DFT results

## Cs$_{2}$MnCl$_{6}$ (No. 225)
r2SCAN+rVV10 results
maximum magnetic moment on an individual atom: 2.91 μ_B
saturation magnetization: 0.00 T
ferromagnetic stabilization energy relative to the lowest competing magnetic order: -2 meV per magnetic atom

## lithium manganese dioxide (No. 36)
r2SCAN+U+rVV10 results
maximum magnetic moment on an individual atom: 3.28 μ_B
saturation magnetization: 0.00 T
ferromagnetic stabilization energy relative to the lowest competing magnetic order: -62 meV per magnetic atom
measured: LiMnO2 (Pmmn): ordered moment 3.69 μB (for Mn, at 11 K, by neutron diffraction, on a powder)